{"compound": "TaRhGe", "space_group": "Pnma", "method": "a learned potential, quasi-harmonic to first order, at constant pressure, on a structure that the potential relaxed and DFT didn't", "C_p at 300 K (MLIP) [J/(mol K)]": 70.8}
{"compound": "Be5Pd", "space_group": "F-43m", "method": "PET-OMAD-S (machine-learned potential)", "lowest ω_opt(Γ) (< 0 if imaginary) [cm^-1]": 272.1, "linear CTE α_avg (300 K) [ppm/°C]": 11.92, "Grüneisen constant γ at 300 K": 1.585, "isobaric heat capacity C_p at T = 300 K [J/(mol K)]": 106.26, "third-law entropy at 298.15 K [J/(mol K)]": 84.42}
{"compound": "ScHfNi₂H₆", "space_group": "Amm2, No. 38", "method": "PBEsol, quasi-harmonic to first order, at constant pressure", "isobaric heat capacity C_p at 300 K (PBEsol) [J/(mol K)]": 123}
{"compound": "Cu2AlInTe4", "space_group": "I-4", "method": "PET-OMAD-S (machine-learned potential)", "linear CTE α_avg (300 K) [ppm/°C]": 8.156, "Grüneisen constant γ at 300 K": 0.906, "isobaric heat capacity C_p at T = 300 K [J/(mol K)]": 191.92, "third-law entropy at 298.15 K [J/(mol K)]": 327.76}
{"compound": "layered LiCoO2", "space_group": "R-3m", "system": "element: Li", "method": "r²SCAN+U, harmonic", "ratio of upper to lower edge of the lowest phonon band gap (r2SCAN+U, 1 if no gap)": 1, "zero-point energy (r2SCAN+U) [meV atom⁻¹]": 80.8, "S_vib (298 K, r2SCAN+U) [J/(mol K)]": 50.0, "mean lithium vibration frequency ⟨ω⟩ at the r²SCAN+U level [cm^-1]": 357, "Li mean force constant ⟨F⟩ from r2SCAN+U [N/m]": 54, "r2SCAN+U rms vibrational amplitude of Li per Cartesian direction at 0 K [Å]": 0.0846, "experimental value": "standard entropy 52.44 J/(mol K) (298.15 K, adiabatic calorimetry)"}
{"compound": "NaTlO2", "space_group": "R-3m", "method": "PET-OMAD-S (machine-learned potential)", "third-law entropy at 298.15 K [J/(mol K)]": 109.48}
{"compound": "AgGaSiS₄", "space_group": "I4̄, No. 82", "method": "PBEsol, quasi-harmonic to first order, at constant pressure, with the electrons' part, if any", "isobaric heat capacity C_p at 300 K (PBEsol) [J/(mol K)]": 153.3}
{"compound": "GaAl₂As₃", "space_group": "P3m1, No. 156", "method": "PET-OMAD-S (machine-learned potential)", "third-law entropy at 298.15 K [J/(mol K)]": 181.14}
{"compound": "DyMg₄CuAg₄", "space_group": "P4mm, No. 99", "method": "PBEsol, quasi-harmonic to first order, at constant pressure, with the electrons' part, if any", "isobaric heat capacity C_p at 300 K (PBEsol) [J/(mol K)]": 250}
{"compound": "Mo2ZnB2", "space_group": "Pmmn", "method": "a learned potential, quasi-harmonic to first order, at constant pressure, on a structure that the potential relaxed and DFT didn't", "C_p at 300 K (MLIP) [J/(mol K)]": 98.0}
{"compound": "NASICON-type RbSn₂(PO₄)₃", "method": "r²SCAN, quasi-harmonic to first order, at constant pressure, with the electrons' part, if any", "constant-pressure heat capacity C_p at 300 K computed with the r2SCAN functional [J/(mol K)]": 299}
{"compound": "SrPtP", "space_group": "P6₃/mmc, No. 194", "method": "PBEsol, quasi-harmonic to first order, at constant pressure", "isobaric heat capacity C_p at 300 K (PBEsol) [J/(mol K)]": 72.6}
{"compound": "CuAgAl₂S₄", "space_group": "I4̄, No. 82", "method": "PET-OMAD-S (machine-learned potential)", "linear CTE α_avg (300 K) [ppm/°C]": 5.910, "Grüneisen constant γ at 300 K": 0.753, "isobaric heat capacity C_p at T = 300 K [J/(mol K)]": 175.60, "third-law entropy at 298.15 K [J/(mol K)]": 235.68}
{"compound": "NaNi₂BeAs", "space_group": "P4/nmm, No. 129", "method": "PET-OMat, harmonic (on a structure that the potential relaxed and DFT didn't)", "ω_upper/ω_lower of the lowest phonon gap (MLIP, 1 if none)": 1.54, "ZPE (MLIP) [meV atom⁻¹]": 42.2, "MLIP vibrational entropy S_vib at 298 K [J/(mol K)]": 138.5, "MLIP harmonic C_V(298 K) [J/(mol K)]": 111.0}
{"compound": "MoAl₅", "space_group": "P6₃22, No. 182", "method": "GGA-PBEsol", "lowest ω_opt(Γ) (< 0 if imaginary) [cm^-1]": 148.7, "linear CTE α_avg (300 K) [ppm/°C]": 10.32, "linear thermal expansivity normal to the c-axis at 300 K [ppm/°C]": 10.78, "c-axis coefficient of thermal expansion (CTE) at 300 K [ppm/°C]": 9.404, "Grüneisen constant γ at 300 K": 1.628, "isobaric heat capacity C_p at T = 300 K [J/(mol K)]": 134.22}
{"compound": "TiAu₂Al", "space_group": "Fm3̄m, No. 225", "method": "GGA-PBEsol", "lowest ω_opt(Γ) (< 0 if imaginary) [cm^-1]": 82.22, "linear CTE α_avg (300 K) [ppm/°C]": 13.60, "Grüneisen constant γ at 300 K": 2.592, "isobaric heat capacity C_p at T = 300 K [J/(mol K)]": 99.60, "third-law entropy at 298.15 K [J/(mol K)]": 174.36}
{"compound": "ZrZnIn2", "space_group": "P4/mmm", "system": "element: Zr", "method": "PBEsol, harmonic, at constant volume", "vibrational heat capacity at 298 K from PBEsol harmonic phonon calculations [J/(mol K)]": 96.4}
{"compound": "K₂Hg₆S₇", "space_group": "P4̄2₁m, No. 113", "system": "element: K", "method": "a learned potential, harmonic, on a structure that the potential relaxed and DFT didn't", "ω_upper/ω_lower of the lowest phonon gap (MLIP, 1 if none)": 1.11, "ZPE (MLIP) [meV atom⁻¹]": 27.4, "MLIP vibrational entropy S_vib at 298 K [J/(mol K)]": 633, "K-projected average phonon frequency ⟨ω⟩ (ML potential) [cm^-1]": 98, "MLIP-predicted per-axis RMS thermal displacement of K atoms at 298 K [Å]": 0.179}
{"compound": "In2AlSb3", "space_group": "P3m1", "method": "PET-OMAD-S (machine-learned potential)", "lowest ω_opt(Γ) (< 0 if imaginary) [cm^-1]": 35.71, "linear CTE α_avg (300 K) [ppm/°C]": 8.451, "Grüneisen constant γ at 300 K": 0.944, "isobaric heat capacity C_p at T = 300 K [J/(mol K)]": 143.58, "third-law entropy at 298.15 K [J/(mol K)]": 242.34}
{"compound": "rocksalt ZrC", "space_group": "Fm3̄m, No. 225", "method": "PET-OMAD-S (machine-learned potential)", "linear CTE α_avg (300 K) [ppm/°C]": 4.437, "Grüneisen constant γ at 300 K": 1.230, "isobaric heat capacity C_p at T = 300 K [J/(mol K)]": 38.24, "third-law entropy at 298.15 K [J/(mol K)]": 34.46, "experimental value": "linear thermal expansion coefficient 6.66 10⁻⁶/K (cubic), heat capacity 38 J/(mol K), standard entropy 33.3 J/(mol K) (298 K)"}
{"compound": "TaIrCo2", "space_group": "P4/mmm", "method": "PET-OMAD-S (machine-learned potential)", "lowest ω_opt(Γ) (< 0 if imaginary) [cm^-1]": 127.0, "linear CTE α_avg (300 K) [ppm/°C]": 5.999, "Grüneisen constant γ at 300 K": 1.651, "isobaric heat capacity C_p at T = 300 K [J/(mol K)]": 94.16, "third-law entropy at 298.15 K [J/(mol K)]": 121.36}
{"compound": "LiV₂H₆", "space_group": "Immm, No. 71", "system": "element: H", "method": "a learned potential, harmonic, on a structure that the potential relaxed and DFT didn't", "ω_upper/ω_lower of the lowest phonon gap (MLIP, 1 if none)": 1.88, "ZPE (MLIP) [meV atom⁻¹]": 167.5, "MLIP vibrational entropy S_vib at 298 K [J/(mol K)]": 72.9, "H-projected average phonon frequency ⟨ω⟩ (ML potential) [cm^-1]": 1211, "MLIP-predicted per-axis RMS thermal displacement of H atoms at 298 K [Å]": 0.131}
{"compound": "TaMoC2", "space_group": "P-3m1", "method": "GGA-PBEsol", "lowest ω_opt(Γ) (< 0 if imaginary) [cm^-1]": 144.4, "linear CTE α_avg (300 K) [ppm/°C]": 5.940, "linear thermal expansivity normal to the c-axis at 300 K [ppm/°C]": 8.106, "c-axis coefficient of thermal expansion (CTE) at 300 K [ppm/°C]": 1.609, "Grüneisen constant γ at 300 K": 1.953, "isobaric heat capacity C_p at T = 300 K [J/(mol K)]": 79.36}
{"compound": "ZnTe", "space_group": "F-43m", "method": "LDA", "linear CTE α_avg (300 K) [ppm/°C]": 7.073, "Grüneisen constant γ at 300 K": 0.826, "isobaric heat capacity C_p at T = 300 K [J/(mol K)]": 48.12, "third-law entropy at 298.15 K [J/(mol K)]": 79.82, "experimental value": "linear thermal expansion coefficient 8.2 10⁻⁶/K (300 K), Grüneisen parameter 0.07 (zincblende, low-temperature limit, from thermal expansion), heat capacity 49.78 J/(mol K) (300 K, handbook value), standard entropy 18.68 cal/(mol K) (zincblende, 298 K)"}
{"compound": "TaNb3P4", "space_group": "C2", "method": "PET-OMAD-S (machine-learned potential)", "linear CTE α_avg (300 K) [ppm/°C]": 6.609, "Grüneisen constant γ at 300 K": 1.552, "isobaric heat capacity C_p at T = 300 K [J/(mol K)]": 174.72, "third-law entropy at 298.15 K [J/(mol K)]": 187.28}
{"compound": "TiSiC₂", "space_group": "P3m1, No. 156", "method": "PET-OMAD-S (machine-learned potential)", "lowest ω_opt(Γ) (< 0 if imaginary) [cm^-1]": 193.2, "linear CTE α_avg (300 K) [ppm/°C]": 2.403, "Grüneisen constant γ at 300 K": 0.552, "isobaric heat capacity C_p at T = 300 K [J/(mol K)]": 65.20, "third-law entropy at 298.15 K [J/(mol K)]": 52.60}
{"compound": "Cd3HgTe4", "space_group": "P-43m", "method": "GGA-PBEsol", "linear CTE α_avg (300 K) [ppm/°C]": 5.463, "Grüneisen constant γ at 300 K": 0.580, "isobaric heat capacity C_p at T = 300 K [J/(mol K)]": 195.60, "third-law entropy at 298.15 K [J/(mol K)]": 390.80}
{"compound": "CdInGaTe₄", "space_group": "I4̄, No. 82", "method": "GGA-PBEsol", "linear CTE α_avg (300 K) [ppm/°C]": 9.610, "Grüneisen constant γ at 300 K": 0.686, "isobaric heat capacity C_p at T = 300 K [J/(mol K)]": 170.59, "third-law entropy at 298.15 K [J/(mol K)]": 318.29}
{"compound": "CrSi₂", "space_group": "P6₄22, No. 181", "method": "GGA-PBEsol", "lowest ω_opt(Γ) (< 0 if imaginary) [cm^-1]": 205.3, "linear CTE α_avg (300 K) [ppm/°C]": 7.511, "linear thermal expansivity normal to the c-axis at 300 K [ppm/°C]": 8.124, "c-axis coefficient of thermal expansion (CTE) at 300 K [ppm/°C]": 6.283, "Grüneisen constant γ at 300 K": 1.646, "isobaric heat capacity C_p at T = 300 K [J/(mol K)]": 61.38, "experimental value": "linear thermal expansion coefficient 13 10⁻⁶/K (hexagonal), linear thermal expansion coefficient 14.58 10⁻⁶/K (in the basal plane, 295 to 800 K, powder X-ray diffraction), linear thermal expansion coefficient 7.51 10⁻⁶/K (along c, 295 to 800 K, powder X-ray diffraction), Grüneisen parameter 2 (295 K, approximate), heat capacity 63.73 J/(mol K) (300 K)"}
{"compound": "AuScF6", "space_group": "P-1", "method": "a learned potential, harmonic, on a structure that the potential relaxed and DFT didn't", "ω_upper/ω_lower of the lowest phonon gap (MLIP, 1 if none)": 1, "ZPE (MLIP) [meV atom⁻¹]": 53.4, "MLIP vibrational entropy S_vib at 298 K [J/(mol K)]": 222.4}
{"compound": "Hf₃Te₄", "space_group": "C2/m, No. 12", "system": "element: Te", "method": "a learned potential, harmonic, on a structure that the potential relaxed and DFT didn't", "ω_upper/ω_lower of the lowest phonon gap (MLIP, 1 if none)": 1, "ZPE (MLIP) [meV atom⁻¹]": 22.1, "MLIP vibrational entropy S_vib at 298 K [J/(mol K)]": 291.9, "Te-projected average phonon frequency ⟨ω⟩ (ML potential) [cm^-1]": 128, "MLIP-predicted per-axis RMS thermal displacement of Te atoms at 298 K [Å]": 0.085}
{"compound": "zinc-blende BeSe", "space_group": "F-43m", "system": "at 12 GPa", "method": "PET-OMAD-S (machine-learned potential)", "linear CTE α_avg (300 K) [ppm/°C]": 3.820, "Grüneisen constant γ at 300 K": 0.693, "isobaric heat capacity C_p at T = 300 K [J/(mol K)]": 36.76, "third-law entropy at 298.15 K [J/(mol K)]": 40.18}